{"compound": "I4/mmm In(001) on I41/a BaAu2O4(100)", "method": "r²SCAN+rVV10", "remark": "this method failed a lab check: work of separation", "interface separation energy [J m-2]": 2.83}
{"compound": "Mg6SeS5", "space_group": "C2/m", "method": "r²SCAN+SOC", "valence-band spin-orbit splitting Δ_SO [eV]": 0.17, "valence-band spin splitting [meV]": 0.00, "spin-splitting coefficient α_VB [eV Å]": 0.00, "conduction band spin-splitting energy [meV]": 0.00, "linear spin-splitting coefficient of the conduction band [eV Å]": 0.00}
{"compound": "Sc2RhSn6", "space_group": "Cmmm", "method": "r2SCAN meta-GGA", "Re(ε) at 633 nm": -2.0, "dielectric loss factor ε″ at 633 nm wavelength": 24}
{"compound": "BiZn2VO6", "space_group": "P-1", "system": "Zn-site Li (Li_{Zn}), site 2i at 0.28 0.39 0.67", "method": "DD-RSH-CAM", "transition level ε(0/+1) measured from the VBM [eV]": 1.11, "transition level ε(0/+1) measured down from the CBM [eV]": 4.06, "transition level ε(−1/0) measured from the VBM [eV]": 1.79, "transition level ε(−1/0) measured down from the CBM [eV]": 3.39}
{"compound": "BaZn(SO4)2", "space_group": "P-3", "method": "r2SCAN meta-GGA", "conduction-band effective mass [mₑ]": 0.54}
{"compound": "La2Cu3InAl4", "space_group": "P-4m2", "method": "r2SCAN meta-GGA", "L* value": 78, "a*": 0.00, "CIELAB b*": -2, "chroma C*": 2}
{"compound": "Y3BiRu4O14", "space_group": "R-3m", "method": "r2SCAN meta-GGA", "rms thermal displacement of O atoms parallel to c at 298 K [Å]": 0.074, "r.m.s. amplitude of thermal vibration of O transverse to the c-axis at T = 298 K [Å]": 0.074}
{"compound": "Nd2(XeF2)5(AsF6)6", "space_group": "C2/m", "method": "r²SCAN+rVV10", "V/N [Å3/atom]": 16.4}
{"compound": "Cs2GeF4", "space_group": "P21/m", "method": "r2SCAN meta-GGA", "convex hull distance ΔE_hull [meV per atom]": 102, "atomization energy per atom [eV per atom]": 3.91, "density [g/cm3]": 3.28}
{"compound": "SrLaCoO4", "space_group": "I4mm", "method": "r²SCAN+U", "Sr RMS displacement per axis at 0 K [Å]": 0.037, "La RMS displacement per axis at 0 K [Å]": 0.031, "Co RMS displacement per axis at 0 K [Å]": 0.033, "O RMS displacement per axis at 0 K [Å]": 0.057}
{"compound": "K2AlF5·H2O", "space_group": "Cmcm", "method": "r2SCAN meta-GGA", "EFG tensor eigenvalue V_zz for K [×10²¹ V/m²]": 0.59, "K quadrupolar asymmetry parameter η_Q": 0.61, "K NQCC (absolute value) [MHz]": 0.856, "frequency of the uppermost K NQR line [MHz]": 0.454, "EFG tensor eigenvalue V_zz for Al [×10²¹ V/m²]": 2.75, "Al quadrupolar asymmetry parameter η_Q": 0.23}
{"compound": "RhRu3Te8", "space_group": "R-3", "method": "r2SCAN meta-GGA", "E_f [eV per atom]": -0.40}
{"compound": "LiRuNiGa", "space_group": "F-43m", "method": "TM", "DOS within ~0.2 eV of E_F [states/eV per atom]": 0.766, "average v_F [10⁵ m/s]": 4.072}
{"compound": "C16H12N8S2", "space_group": "P-1", "method": "r²SCAN+rVV10", "mean Bader effective charge Q_B of C [e]": 0.36, "mean Bader effective charge Q_B of H [e]": 0.16, "mean Bader effective charge Q_B of N [e]": -1.03, "mean Bader effective charge Q_B of S [e]": 0.30}
{"compound": "Sr2Ho3Se6", "space_group": "C2/m", "method": "r²SCAN+rVV10", "V/N [Å3/atom]": 28.1}
{"compound": "BaNb10SiO19", "space_group": "P63", "method": "r2SCAN meta-GGA", "magnetization M [μ_B/atom]": 0.00}
{"compound": "Nb4FeP", "space_group": "I422", "method": "r2SCAN meta-GGA", "density [g/cm3]": 8.03, "decomposition energy (negative if stable) [meV per atom]": 5, "atomization energy per atom [eV per atom]": 6.12, "total DOS at the Fermi energy [per eV per atom]": 0.68}
{"compound": "ordered Ba1.5Ca0.5LaCu3O7", "space_group": "Cmm2", "method": "r2SCAN meta-GGA", "largest spin magnetic moment in an atom-centered sphere [μ_B]": 0.39, "average spin splitting in the highest 1 eV of occupied states [eV]": 0.011, "mean spin-splitting energy over the first 1 eV of the unoccupied bands [eV]": 0.020, "maximal spin polarization P of the charge current [%]": 6, "relative energy of the lowest-lying non-altermagnetic spin structure (lowest altermagnet taken as zero) [meV per magnetic atom]": 1.0}
{"compound": "La8Ir5Pt", "space_group": "I-4", "method": "r2SCAN meta-GGA", "shear modulus [GPa]": 19.0, "E-modulus [GPa]": 52.3, "lateral contraction ratio ν": 0.38, "density [g/cm3]": 10.3, "bulk modulus (K) [GPa]": 70.4, "A^U": 0.93}
{"compound": "BaNi3V2O8(OH)2", "space_group": "R-3m", "method": "r²SCAN+U", "V/N [Å3/atom]": 11.6, "lab value": "BaNi3V2O8(OH)2 (C2/m): volume = 11.60 Å³/atom (293 K, diffraction)"}
{"compound": "Zr3PtCu2Al3", "space_group": "P31m", "system": "neutral Zr vacancy, 27-atom cell, from the pure elements", "method": "DFT-LDA", "remark": "doubtful: it includes the strain energy of another functional's geometry", "ΔE_f [eV]": 3.94}
{"compound": "Sr3Pt7Cu2", "space_group": "R-3m", "method": "r2SCAN meta-GGA", "DOS at E_F [per eV per atom]": 0.49}
{"compound": "PaCuGeO", "space_group": "P4/nmm", "method": "r2SCAN meta-GGA", "V/N [Å3/atom]": 15.3}
{"compound": "InAs3", "space_group": "R-3m", "method": "r2SCAN meta-GGA", "spectral reflectance R(λ) at 450 nm [%]": 49, "spectral reflectance R(λ) at 550 nm [%]": 49, "spectral reflectance R(λ) at 633 nm [%]": 52, "spectral reflectance R(λ) at 650 nm [%]": 52}